Computed values

r2SCAN+D4 run on H3SI (R3m) finished: calculated band gap = 4.13 eV
r2SCAN+D4 run on 9R Li finished: calculated band gap = 0.00 eV [measured: band gap 0 eV (a metal, no gap)]
HSE06@PBE run on rutile GeO2 (P42/mnm), (001) surface, 7.3 Å film finished: calculated band gap = 1.99 eV [measured: bulk GeO2 (rutile, P42/mnm): optical gap 5.35 eV (direct-allowed transition)]
HSE run on WZ InP finished: calculated band gap = 1.28 eV [measured: InP (P63mc): band gap 1.42 eV (nanostructure, 300 K, photoluminescence)]
G0W0 with spin-orbit coupling run on KI (Pm-3m) finished: calculated band gap = 5.69 eV [measured: KI (B1 (NaCl-type), Fm-3m): band gap 6.2 eV]
vdW-DF-cx run on sphalerite-type CdSe, +2.4% biaxial strain in the (001) plane, other dimensions held finished: calculated band gap = 0.44 eV [measured: unstrained CdSe (zincblende, F-43m): band gap 1.7 eV (300 K)]
GGA-PBEsol run on CsKAgBiI5Br (Imm2) finished: calculated band gap = 0.67 eV
HSE run on zircon-type PbThV2O8 (I-4m2) finished: calculated band gap = 3.40 eV
PBE0@PBE run on cubic Li2S finished: calculated band gap = 4.98 eV
r²SCAN run on Tl3NbSe4 (I-43m) finished: calculated band gap = 2.31 eV
r²SCAN run on TiMoC2 (P4/mmm) finished: calculated band gap = 0.00 eV
HSE run on hexagonal LaCl3 (P63/m), (0001) surface, 8.6 Å film finished: calculated band gap = 5.92 eV [measured: bulk LaCl3 (P63/m): band gap 7.0 eV]
HSEsol run on TiO2-II finished: calculated band gap = 4.17 eV [measured: TiO2 (Pbcn): optical gap 3.18 eV (nanostructure, roughly, taken as an indirect gap, at an unstated temperature, by EELS and diffuse reflectance, on a nanocrystalline powder)]
HSE run on Sm4N2S3 (C2/m) (remark: 4f levels left out) finished: calculated band gap = 2.08 eV
GW (G₀W₀@PBE) run on c-BP finished: calculated band gap = 1.94 eV [measured: band gap 2.0 eV (300 K)]
LDA run on YScN2 (P-4m2), on the lattice of YGaN2 finished: calculated band gap = 1.60 eV
HSE run on CsAgI3 (I4/mmm) finished: calculated band gap = 0.00 eV
GW (G₀W₀@PBE) run on rhombohedral KNbO3, -2.25% biaxial strain in the (0001) plane, other dimensions held finished: calculated band gap = 3.13 eV
HSE06@PBE run on Rb2PtC2 (P-3m1), (11-20) slab, 8.2 Å film finished: calculated band gap = 1.30 eV
HSE run on Si5P4H10 (P1) finished: calculated band gap = 4.19 eV
HSE06@PBE run on brucite MgH2O2 finished: calculated band gap = 6.50 eV
HSE06@PBE run on AgLiS (Cmcm), -2% biaxial strain in the (010) plane finished: calculated band gap = 2.13 eV
HSE run on Li3BN2 (I4/mmm) finished: calculated band gap = 2.52 eV
r²SCAN run on LiAl(CN2)2 (Pbcn) finished: calculated band gap = 4.02 eV